| formula | symmetry | case | theory | result | expt. |
|---|---|---|---|---|---|
| P31c Si3N4(10-10) on Pnma K2SO4(001) | - | - | r2SCAN+rVV10 with HSE06 band edges | band offset VBM(Si3N4) − VBM(K2SO4) 2.59 eV; band offset CBM(Si3N4) − CBM(K2SO4) 1.15 eV | - |
| AgMo(SO4)2 | C2/m | - | r2SCAN+U | mass per unit volume 4.09 g/cm3 | - |
| Cu2GeS3 | Cmc2_1, no. 36 | - | r2SCAN | energy separation ΔE to the next valence band 0.00 eV | - |
| Ge2Mo | P6_222, no. 180 | - | r2SCAN | atomic volume 15.0 Å3/atom | Ge2Mo (Pnma): volume = 15.65 Å³/atom (diffraction) |
| Sc6Co7Al16 | Fm-3m | - | r2SCAN | shortest Co–Al bond length 2.45 Å; shortest Sc–Al bond length 2.87 Å | - |
| Co3Ni4Pt2 | C2/m, no. 12 | - | r2SCAN with spin–orbit coupling | MAE density 1.20 MJ/m³; anisotropy energy E_ani 0.11 meV per magnetic atom; anisotropy field Ba 2.9 T; dimensionless magnetic hardness (κ) 1.17; theoretical limit of the magnetic energy product (BH)_max 219 kJ/m³; spin magnetization μ₀M 1.05 T | - |
| Cu3FeS4 | P-43m, no. 215 | - | HSE06 | calculated band gap in one spin channel 2.10 eV | - |
| CIn4N3Zr8 | P-3m1, no. 164 | (10-10)-oriented surface | r2SCAN | electron work function 3.71 eV | - |